| formula | symmetry | system | expt. | functional | result |
|---|---|---|---|---|---|
| NaAuI2 | R-3m, no. 166 | - | - | r2SCAN+rVV10 | absolute value of eQV_zz/h at the iodine nucleus 814 MHz; highest zero-field quadrupole resonance frequency of the I nuclei 244 MHz |
| Ba4AsS2Br | P2/m, no. 10 | - | - | r2SCAN+rVV10 | electric field gradient (EFG) Vzz at arsenic nuclei 2.54 ×10²¹ V/m²; η of the EFG at As 0.39; absolute value of eQV_zz/h at the arsenic nucleus 19.1 MHz; highest zero-field quadrupole resonance frequency of the As nuclei 9.78 MHz; electric field gradient (EFG) Vzz at bromine nuclei -4.07 ×10²¹ V/m²; η of the EFG at Br 0.14 |
| CaMg6NiO8 | P4/mmm | at 300 K | - | r2SCAN+U | κL along a 17 W/(m K); b-axis lattice thermal conductivity 17 W/(m K); phonon thermal conductivity parallel to c 14 W/(m K) |
| tetragonal PdS | - | - | volume 17.07 Å³/atom (diffraction) | SevenNet-l3i5 (machine-learned potential) | volume per atom 18 Å^3/atom |
| YMg2Ga4 | C2/c | - | - | r2SCAN | avg. Bader vol. (Y) 17.2 Å3; avg. Bader vol. (Mg) 7.1 Å3; avg. Bader vol. (Ga) 27.1 Å3 |
| BaPt2Zn9 | I41/amd | - | - | r2SCAN | spectral extent of optical hyperbolicity 0.00 eV; average imaginary part of the interband relative permittivity (800–2500 nm) 53 |
| ordered NbTe1.5Se0.5 | P-6m2, no. 187 | - | - | r2SCAN+rVV10 | Fermi-level DOS projected onto Nb 4d orbitals (per eV per Nb atom) 0.84; Fermi-level DOS projected onto Te 5s orbitals (per eV per Te atom) 0.006; Fermi-level DOS projected onto Te 5p orbitals (per eV per Te atom) 0.14; Fermi-level DOS projected onto Se 4p orbitals (per eV per Se atom) 0.17 |
| Zn3PCl3 | Pm, no. 6 | - | - | r2SCAN+rVV10 | splitting of the top two valence bands 0.76 eV |
| monoclinic SrAl4O7(100)/rhombohedral Sr3P2O8(0001) interface | - | - | - | r2SCAN+rVV10 with HSE06 band edges | valence band offset of SrAl4O7 with respect to Sr3P2O8 0.03 eV; conduction band offset of SrAl4O7 with respect to Sr3P2O8 -1.91 eV |
| CuAuO2 | P6_3/mmc, no. 194 | - | - | r2SCAN | D(EF) 0.30 per eV per atom |
| ScPd2AuZn2 | P-3m1, no. 164 | - | - | r2SCAN | interband ε2 at 3 eV 11; interband ε2 at 5 eV 7.7 |
| CaNiF4 | C2/c, no. 15 | - | - | r2SCAN+U | bulk modulus B0 86 GPa |
| Hf5Zr | P-62m, no. 189 | - | - | r2SCAN | formation energy per atom 0.0 eV atom⁻¹ |
| C15H30O4 | P1, no. 1 | - | - | r2SCAN+rVV10 | second-order elastic constant C45 5.1 GPa; second-order elastic constant C46 3.4 GPa; second-order elastic constant C56 0.5 GPa |
| Sc2CoPt3Si4 | P-4m2 | - | - | r2SCAN | intraband plasma frequency 3.71 eV; √⟨v_F²⟩ 4.47 ×10⁵ m/s; bulk resistivity × electron mean free path 17.1 ×10⁻¹⁶ Ω m²; minimum plasma frequency 3.66 eV; maximum Drude plasma frequency 3.80 eV; ρλ product along the best axis 16.8 ×10⁻¹⁶ Ω m² |
| wurtzite ZnO | - | -1.2% biaxial strain parallel to (10-10) | unstrained ZnO (P63mc): band gap 3.2 eV (300 K) | r2SCAN | computed Eg (direct) 1.220 eV |